DFT results

Task: estimate the HSE06@PBE result for NaTaN₂ in R-3m, #166 (-0.8% biaxial strain in the (11-20) plane).
Answer: calculated lowest direct band-gap energy E_dir 3.085 eV

Task: estimate the GW (G0W0@LDA) result for Au₂S in Pn-3m, #224.
Answer: calculated lowest direct band-gap energy E_dir 2.786 eV

Q: What does GW (G0W0@PBE) give for CdHgS₂ in P3m1, #156?
A: The calculated lowest direct band-gap energy E_dir is 0.721 eV.

Task: estimate the TPSS result for AlBAs₂ in R3m, #160 (at 15 GPa) (remark: doubtful: the gap is so narrow that the bands may be crossed or inverted).
Answer: calculated lowest direct band-gap energy E_dir 1.091 eV

Task: estimate the HSE06@PBE result for tetragonal PtS (-3% biaxial strain in the (001) plane).
Answer: calculated lowest direct band-gap energy E_dir 1.433 eV
In the lab, unstrained PtS (P42/mmc) shows an optical gap of 1.4 eV (at an unstated temperature, by diffuse reflectance).

Q: What does GW (G0W0@PBE) give for hexagonal LiI?
A: The calculated lowest direct band-gap energy E_dir is 6.291 eV.
Experiment gives LiI (P63mc) an optical gap of 6.12 eV (film, exciton spectrum).

Task: estimate the HSE06 result for YGaN₂ in P-4m2, #115.
Answer: calculated lowest direct band-gap energy E_dir 3.008 eV

Q: What does GLLB-SC give for ilmenite-type CdGeO₃?
A: The calculated lowest direct band-gap energy E_dir is 3.554 eV.

Q: What does HSE06@PBE give for antifluorite Li₂Se?
A: The calculated lowest direct band-gap energy E_dir is 4.403 eV.

Q: What does GW (G0W0@PBE) give for rock-salt PbSe in Fm-3m (+0.75% biaxial strain in the (001) plane)?
A: The calculated lowest direct band-gap energy E_dir is 0.650 eV.
In the lab, unstrained PbSe (rocksalt, Fm-3m) shows a smallest direct gap of 0.29 eV (300 K, direct).

Q: What does B3LYP give for macedonite (PbTiO₃) (+2% biaxial strain in the (001) plane, other dimensions held)?
A: The calculated lowest direct band-gap energy E_dir is 3.786 eV.

Q: What does GW (G0W0@PBE) give for hexagonal diamond Si in P6₃/mmc, #194 (at 2 GPa)?
A: The calculated lowest direct band-gap energy E_dir is 1.694 eV.
Experimentally, Si (Fd-3m) at ambient pressure has a smallest direct gap of 3.4 eV (298 K, at Γ).

Task: estimate the PBE result for CaCdAsI in Pmm2, #25 (+2% uniaxial strain along [001]).
Answer: calculated lowest direct band-gap energy E_dir 1.410 eV

Task: estimate the GW (G0W0@PBE) result for rocksalt MgS (+3% uniaxial strain along [001], other dimensions held).
Answer: calculated lowest direct band-gap energy E_dir 4.900 eV

Task: estimate the PBE+D3(BJ) result for a sheet of W3MoS8 in Cm (2 layers).
Answer: calculated lowest direct band-gap energy E_dir 1.562 eV
When Mo0.25W0.75S2 (alloy, P63/mmc) is measured, the band gap is 2.27 eV (1 layer, 300 K, scanning tunnelling spectroscopy).

Q: What does PBE give for LaPbAlTiO₆ in F-43m, #216 (+1% uniaxial strain along [001])?
A: The calculated lowest direct band-gap energy E_dir is 2.736 eV.